{"compound": "MnMoNbV", "space_group": "P42/mmc", "method": "DFT-r2SCAN", "remark": "doubtful: a missing or small moment may come from starting with too little spin, or none", "average DOS within approximately ±0.2 eV of the Fermi level [states/eV per atom]": 0.700}
{"compound": "PdNiSc2", "space_group": "P4/mmm", "method": "DFT-r2SCAN", "absorptive part ε2 of the interband dielectric function averaged from 800 to 2500 nm": 15}
{"compound": "GaBa3S4Br", "space_group": "Pnma", "system": "T/K = 300", "method": "r2SCAN+rVV10", "κ_lat (a axis) [W m-1 K-1]": 0.70, "κL along b [W m-1 K-1]": 0.89, "lattice thermal conductivity κl in the c direction [W m-1 K-1]": 0.74}
{"compound": "Cu2MgO3", "space_group": "Pmmn", "method": "DFT-r2SCAN", "magnetic moment per atom [μB per atom]": 0.00}
{"compound": "PdLaSi3", "space_group": "I4mm", "method": "DFT-r2SCAN", "modulus of rigidity [GPa]": 58.3, "Young's modulus E [GPa]": 149, "Poisson's ratio": 0.28, "density [g/cm^3]": 5.95, "hydrostatic bulk modulus [GPa]": 112, "universal anisotropy index (5G_V/GR + KV/KR − 6)": 0.14}
{"compound": "Fm-3m PbF2(111) on Pnma PbBi2S4(100), fit 2", "method": "r2SCAN+rVV10 with HSE06 band edges", "valence-band offset (PbF2 minus PbBi2S4) [eV]": -2.07, "conduction-band offset (PbF2 minus PbBi2S4) [eV]": 2.08}
{"compound": "NiCoHfSi2", "space_group": "I-4m2", "method": "DFT-r2SCAN", "C11 [GPa]": 293, "C12 [GPa]": 111, "C13 [GPa]": 141, "C33 [GPa]": 329, "C44 [GPa]": 113, "C66 [GPa]": 116}
{"compound": "Fe2As", "space_group": "P4/nmm", "method": "DFT-r2SCAN", "Re εr at 633 nm wavelength": -1.5, "imaginary part of the dielectric function at 633 nm": 17}
{"compound": "Al2MnH5", "space_group": "I4mm", "method": "DFT-r2SCAN", "distance to the convex hull [meV/atom]": 72, "E_coh [eV atom⁻¹]": 2.81, "density [g/cm^3]": 3.45}
{"compound": "ditantalum carbide", "space_group": "Pnma", "method": "DFT-r2SCAN", "F_vib including zero-point energy at 50 K [meV/atom]": 60, "F_vib including zero-point energy at 100 K [meV/atom]": 58, "F_vib including zero-point energy at 200 K [meV/atom]": 45, "F_vib including zero-point energy at 298 K [meV/atom]": 25, "F_vib including zero-point energy at 600 K [meV/atom]": -76, "F_vib including zero-point energy at 1000 K [meV/atom]": -265}
{"compound": "HgAgCuI4", "space_group": "I-4", "method": "rVV10", "average electron effective mass [m_e]": 0.14}
{"compound": "dipotassium cyanamide", "space_group": "C2/m", "method": "DFT-r2SCAN", "average atomic basin volume of potassium from Bader analysis [Å3]": 20.2, "average atomic basin volume of carbon from Bader analysis [Å3]": 7.0, "average atomic basin volume of nitrogen from Bader analysis [Å3]": 21.0}
{"compound": "PuNaCsCl6", "space_group": "P-31c", "method": "r2SCAN+U", "distance to the convex hull [meV/atom]": 18, "density [g/cm^3]": 3.05}
{"compound": "AgAlS2O8", "space_group": "C2/m", "system": "hole-type charge carriers", "method": "r2SCAN + SOC", "remark": "The holes are so heavy that they may hop rather than move in bands, which the calculation assumes", "S (300 K, doping 1e+18 cm⁻³) [μV/K]": 763, "S (300 K, doping 1e+19 cm⁻³) [μV/K]": 565, "S (300 K, doping 1e+20 cm⁻³) [μV/K]": 366, "S (300 K, doping 1e+21 cm⁻³) [μV/K]": 170}
{"compound": "AlP(110) on HfPdSn(110)", "method": "r2SCAN+rVV10 with HSE06 band edges", "valence-band offset (AlP minus HfPdSn) [eV]": -1.31, "conduction-band offset (AlP minus HfPdSn) [eV]": 0.38}
{"compound": "CaO", "space_group": "P63/mmc", "system": "at 600 K", "method": "DFT-r2SCAN", "frequency ω at which the normalized cumulative κL of 100 nm grains reaches 50% [cm⁻¹]": 167, "frequency ω at which the normalized cumulative κL of 100 nm grains reaches 90% [cm⁻¹]": 277}
{"compound": "Pb2Sn2SSe3", "space_group": "R3m", "method": "DFT-HSE06", "atomic volume [Å^3/atom]": 27.8}
{"compound": "CaC2", "space_group": "I4/mmm", "system": "+3% biaxial strain in the (001) plane", "method": "DFT-PBEsol", "strain along the (001) plane normal [%]": -0.410}
{"compound": "orthorhombic Ca3AsN", "system": "As vacancy", "method": "r2SCAN with HSE06 band edges", "remark": "further charges may be stable", "spectral width of the emission at T = 300 K (e⁻ capture, initial q = +2) [eV]": 0.36}
{"compound": "TaY3O7", "space_group": "C2221", "system": "Fe dopant on a Ta site", "method": "r2SCAN with HSE06 band edges", "remark": "further charges may be stable", "trap level Et − Ev (+/0) [eV]": 0.71, "trap depth Ec − Et (+/0) [eV]": 4.44, "trap level Et − Ev (0/-) [eV]": 1.62, "trap depth Ec − Et (0/-) [eV]": 3.53, "trap level Et − Ev (-/2-) [eV]": 2.08, "trap depth Ec − Et (-/2-) [eV]": 3.07}
{"compound": "ZnNb3C2", "space_group": "P63/mmc", "method": "DFT-r2SCAN", "remark": "metallic, and in good metals electrons carry most of the heat", "ratio of bulk to shear moduli (K/G)": 1.56, "speed of sound (longitudinal) [km s⁻¹]": 6.91, "transverse speed of sound [km s⁻¹]": 4.06, "Debye-averaged speed of sound [km s⁻¹]": 4.50, "ΘD [K]": 563, "minimal lattice thermal conductivity (k_min) [W m-1 K-1]": 1.5}
{"compound": "NaFeS2", "space_group": "I-42d", "method": "DFT-HSE06", "theoretical Eg [eV]": 2.47}
{"compound": "barium zinc niobium oxide", "space_group": "P-3m1", "method": "DFT-r2SCAN", "remark": "without LO-TO splitting", "highest optical phonon frequency at Γ [cm⁻¹]": 785, "experiment": "highest zone-centre phonon 783.7 cm⁻¹ (powder, 295 K, Raman)"}
{"compound": "anatase titanium(IV) oxide", "system": "H–Al complex (H_i–Al_Ti)", "method": "DFT-HSE06", "spin magnetic moment in the +1 charge state [Bohr magnetons]": 1, "spin magnetic moment in the 0 charge state [Bohr magnetons]": 0}
{"compound": "Co3ScB2", "space_group": "P6/mmm", "system": "uniaxially strained by +3% along [11-20]", "method": "MACE-MPA-0 (machine-learned potential)", "lowest optical-branch frequency at the BZ center (negative for an imaginary mode) [cm⁻¹]": 144.7}
{"compound": "VRbP2S7", "space_group": "C2", "system": "(10-1) slab, terminated by S over P, S, S and RbVS, from the bulk band edges", "method": "DFT-HSE06", "E_vac − E_CBM [eV]": 4.00}
{"compound": "RuGaO4", "space_group": "P21/c", "system": "T/K = 600", "method": "DFT-r2SCAN", "cubic force at classical thermal amplitudes (% of harmonic)": 20, "four-phonon share of heat-carrying phonon scattering in per cent": 8, "wave-like tunneling share of κL in percent": 9}
{"compound": "fluor-topaz (Al2SiO4F2)", "system": "temperature: 300, mass of: Si, mass: 72.6", "method": "Boltzmann equation in r2SCAN, with Si's mass set to 72.6", "average lattice thermal conductivity at 300 K (BTE, r2SCAN) with the atomic mass of one element changed [W m-1 K-1]": 25.44, "maximum directional κL at 300 K from the r2SCAN phonon Boltzmann transport equation with one element's mass modified [W m-1 K-1]": 26.78, "κ_lat along the lowest-conductivity axis (T = 300 K, BTE, r²SCAN, mass of one atomic species changed) [W m-1 K-1]": 23.21, "r2SCAN-BTE phonon thermal conductivity anisotropy factor (highest/lowest direction) at 300 K after changing the atomic mass of one element": 1.15, "r2SCAN BTE isotope-pure κph at T = 300 K, averaged over directions, with one element assigned a different mass [W m-1 K-1]": 25.66, "mean relative phonon linewidth at 300 K (BTE, r2SCAN, one element's mass changed) [%]": 0.68}
{"compound": "Ga4Zn3Sr2Ge", "space_group": "P-4m2", "method": "DFT-r2SCAN", "average QTAIM charge of Sr [e]": 1.37, "average QTAIM charge of Zn [e]": -0.28, "average QTAIM charge of Ga [e]": -0.33, "average QTAIM charge of Ge [e]": -0.57}
{"compound": "Ni4Zn3Sb2O12", "space_group": "C2/c", "method": "r2SCAN+U", "Vzz at the Sb nucleus [×10²¹ V/m²]": -6.66, "Sb-site field-gradient asymmetry parameter": 0.24, "size of the Sb NMR quadrupolar coupling CQ [MHz]": 87.5, "highest pure quadrupole resonance frequency of antimony [MHz]": 25.9}
{"compound": "platinous sulfide", "space_group": "P42/m", "system": "applied [100]–[001] shear of +0.75%", "method": "sX-LDA", "theoretical lowest direct bandgap [eV]": 1.294, "experiment": "unstrained PtS (tetragonal, B17, P42/mmc): optical gap 0.8 eV (polycrystal)"}
{"compound": "FeMnSe2", "space_group": "P-4m2", "system": "uniaxially strained by +3% along [001]", "method": "PBEsol+DMFT", "largest long-lived d-shell local moment in the paramagnetic state [Bohr magnetons]": 2.524, "maximum short-time (τ = 0) d-shell moment [Bohr magnetons]": 3.023}